r2SCAN meta-GGA gives Na2Ga2O2SeS (Pm) an electron effective mass along b of 0.21 m_0, an effective mass of electrons at an angle of 13° to the crystallographic c axis of 0.34 m_0 and an electron effective mass m* along a direction tilted 13° from the reciprocal axis a* of 0.36 m_0. r2SCAN meta-GGA gives SrAgScSe2S (Cmcm) a formation energy of -1.65 eV per atom. r2SCAN meta-GGA gives NbCrC (P4/nmm) an average volume per atom of 12.1 Å³/atom. r2SCAN meta-GGA predicts that TiMo2Ga (Ama2) (remark: metallic, and in good metals electrons carry most of the heat) has a bulk modulus divided by modulus of rigidity of 2.40, a longitudinal speed of sound of 6.04 km/s, a transverse speed of sound of 3.12 km/s, an average acoustic velocity of 3.50 km/s, a Debye temperature θD of 420 K and a κph,min of 1.1 W/(m·K). r2SCAN meta-GGA predicts that monoclinic Cu6Sn5 has a formation energy of 0.02 eV per atom. Experimentally, it has a formation enthalpy of -77.4 kJ/mol (η', 298 K). r2SCAN meta-GGA predicts that Zn3Al2SeS5 (R3) has a frequency of the highest phonon mode of 477 cm⁻¹, a highest long-wavelength LO phonon frequency ωLO of 477 cm⁻¹, a mean phonon frequency of 234 cm⁻¹, a Debye temperature ΘD based on the mean phonon frequency ⟨ω⟩ of 449 K, a width of the widest forbidden frequency range between phonon bands of 44 cm⁻¹ and a zero-point energy of 43.5 meV/atom. HSE06 hybrid DFT gives interstitial Sc in ScTaO4 (Pnc2) (remark: further charges may be stable) a (2+/3+) level relative to the valence band maximum of 4.45 eV, a (2+/3+) level's depth below the conduction band minimum of 0.79 eV, a (+/2+) level relative to the valence band maximum of 4.81 eV and a (+/2+) level's depth below the conduction band minimum of 0.43 eV. N12 predicts that Pb3Sn3S4Se2 (P3m1) (ε_[0001] = -1%, uniaxial) has a theoretical band gap Eg of 0.23 eV. r2SCAN meta-GGA gives Mg2SnN (R-3m) an average net Bader charge per Mg atom of 1.66 e, an average net Bader charge per Sn atom of -0.81 e and an average net Bader charge per N atom of -2.50 e. r2SCAN meta-GGA gives Ba2SrAu (Pnna) an average volume per atom of 51.5 Å³/atom. r2SCAN meta-GGA predicts that a MoNi gate electrode on amorphous ZrO2 (remark: a learned potential made the glass; this method failed a lab check: effective work function on HfO₂) has an eWF of 4.204 eV. DFT (PBEsol) predicts that LuSc5Se4S4 (P-1) has a formation energy of -1.90 eV per atom. r2SCAN meta-GGA gives LBO (LiB3O5) (calculated at 300 K) a 3rd-order/2nd-order force ratio in percent for thermal displacements with classical statistics of 12, a percentage share of four-phonon interactions in the scattering of heat-conducting phonons of 9 and a coherences' conductivity κC as a percentage of total lattice thermal conductivity of 11. r²SCAN+U predicts that Ti3V2O9 (C2/c) has a principal EFG component Vzz at the V site of -7.13 ×10²¹ V/m², a quadrupole asymmetry parameter for vanadium of 0.43, a V quadrupolar coupling constant CQ (absolute value) of 8.97 MHz and a frequency of the uppermost V NQR line of 1.89 MHz. r²SCAN+SOC gives Ca2Bi (I4/mmm) (remark: The undoped crystal's own electrons and holes change the coefficient by 10 μV/K or more up to 10¹⁹ per cm³ at 300 K, up to 10²⁰ at 600 K and up to 10²¹ at 900 K, and the second set's often at heavier doping and lower temperature too. Those values, of which some even have their sign reversed, hang on the gap, and on giving electrons and holes the same relaxation time. r2SCAN usually makes a gap too narrow. HSE06 gives these bands a gap of 0.44 eV) an undoped electrical conductivity over relaxation time along the a axis at 300 K of 0.41 ×10¹⁸ per Ω m s, an undoped electrical conductivity over relaxation time along the a axis at 600 K of 3.6 ×10¹⁸ per Ω m s, an undoped electrical conductivity over relaxation time along the a axis at 900 K of 8.6 ×10¹⁸ per Ω m s, an intrinsic c-axis conductivity normalised by the relaxation time τ at 300 K of 0.13 ×10¹⁸ per Ω m s, an intrinsic c-axis conductivity normalised by the relaxation time τ at 600 K of 0.68 ×10¹⁸ per Ω m s and an intrinsic c-axis conductivity normalised by the relaxation time τ at 900 K of 1.2 ×10¹⁸ per Ω m s. r2SCAN meta-GGA gives BaSr2Au4 (Immm) a barium 5d density of states at the Fermi energy per eV per barium atom of 0.65, a strontium 4d density of states at the Fermi energy per eV per strontium atom of 0.45 and a gold 5d density of states at the Fermi energy per eV per gold atom of 0.032. r²SCAN+rVV10 predicts that NO3Br (P212121) has a principal EFG component Vzz at the N site of 1.59 ×10²¹ V/m², a quadrupole asymmetry parameter for nitrogen of 0.84, a N quadrupolar coupling constant CQ (absolute value) of 0.788 MHz, a frequency of the uppermost N NQR line of 0.757 MHz, a principal EFG component Vzz at the Br site of 145 ×10²¹ V/m² and a quadrupole asymmetry parameter for bromine of 0.02. r²SCAN+SOC gives NaLiCaBr4 (Imma) a spin-orbit-induced spin splitting in the valence band of 0.00 meV, an α (VB spin splitting) of 0.00 eV Å, a CB spin splitting of 0.00 meV and a linear spin-splitting coefficient of the conduction band of 0.00 eV Å. r2SCAN meta-GGA gives Sr4Ru4O11 (Pm) a Drude plasma frequency of 1.90 eV, an rms Fermi velocity ⟨v_F²⟩^(1/2) of 2.30 ×10⁵ m/s, a bulk resistivity × electron mean free path of 37.1 ×10⁻¹⁶ Ω m², a smallest intraband plasma frequency of 1.73 eV, a maximum plasma energy ħω_p of 2.04 eV and a ρ0λ along the best axis of 35.2 ×10⁻¹⁶ Ω m². r²SCAN shifted to the HSE06 gap predicts that ScAsO3 (C2/c) has a direct absorption onset at α = 1 μm⁻¹ of 5.08 eV, a theoretical optical absorption onset relative to Eg of 0.04 eV, a direct absorption onset at α = 10 μm⁻¹ of 5.26 eV, an α at 589 nm (direct transitions only) of 0.00 per μm and an ideal solar cell efficiency for a 0.5 μm thick absorber with direct absorption only of 0.0 %. HSE06 hybrid DFT predicts that a thin film exposing the (001) face of HfNb2Ge (~8 Å thick, indexed on the ordered crystal's axes, outermost Nb replaced by Zr) has a work function Φ of 4.05 eV. PET-MAD-S 1.6 (machine-learned potential) predicts that TiNb4C4 (I4/m) (ε_[110] = +2%, uniaxial) has an average volume per atom of 12.4 Å³/atom. r2SCAN meta-GGA gives Y4UP5 (Immm) an yttrium 4d density of states at the Fermi energy per eV per yttrium atom of 0.15, a uranium 6d density of states at the Fermi energy per eV per uranium atom of 0.15, a uranium 5f density of states at the Fermi energy per eV per uranium atom of 0.77 and a phosphorus 3p density of states at the Fermi energy per eV per phosphorus atom of 0.042. r2SCAN meta-GGA gives BiCuO2 (C2/m) a principal EFG component Vzz at the Bi site of -37.7 ×10²¹ V/m², a quadrupole asymmetry parameter for bismuth of 0.40, a Bi quadrupolar coupling constant CQ (absolute value) of 385 MHz and a frequency of the uppermost Bi NQR line of 63.3 MHz. r²SCAN+rVV10 predicts that I-42m Cu2ZnSiTe4 (001) on F-43m AlSb (100), lattice match 2 has an interfacial work of separation of 1.21 J/m², a shortest interatomic distance across the interface of 2.52 angstrom and a potential step due to the interface dipole of -1.03 eV. HSE06 hybrid DFT gives BaPt3 (R-3m) (-1.5% uniaxial strain along [11-20]) an average volume per atom of 24.3 Å³/atom. r2SCAN meta-GGA predicts that La4Pt3Cu (Pm) has a distance between the nearest platinum and copper atoms of 2.77 angstrom and a distance between the nearest lanthanum and platinum atoms of 2.97 angstrom. r²SCAN with HSE06 band edges predicts that Se vacancy in Ag2BiSbSe4 (Imma) (site 8h at 0 0.0 0.25, in the growth that favours it most) (remark: further charges may be stable) has an energy of defect formation with the Fermi level at the gap centre of 0.92 eV. r2SCAN meta-GGA predicts that geikielite (MgTiO3) (R-3) has a temperature derivative of the conduction band minimum energy at 300 K without thermal expansion of -0.29 meV/K, a CBM ZPR (fixed lattice) of -427 meV and a conduction band edge shift at 300 K (fixed lattice) of -466 meV. DFT (PBEsol) predicts that BaNiO3 (P63mc) ((0001) biaxial strain, ε = +1.5%) has an average volume per atom of 13.4 Å³/atom. Measurements on unstrained BaNiO3 (P63mc) find a volume of 13.20 Å³/atom (diffraction). r2SCAN meta-GGA predicts that Sr(N3)Cl (P21/m) has an E_hull of 28 meV/atom, a cohesive energy Ec of 4.52 eV per atom and a volumetric mass density of 3.23 g/cm³. an estimate of Ce³⁺'s light (r²SCAN+U ΔSCF and a learned potential's force constants, scaled to measurement) predicts that BaBAsO5 (P3121) has a predicted energy of the 5d–4f luminescence of Ce³⁺ of 4.00 eV.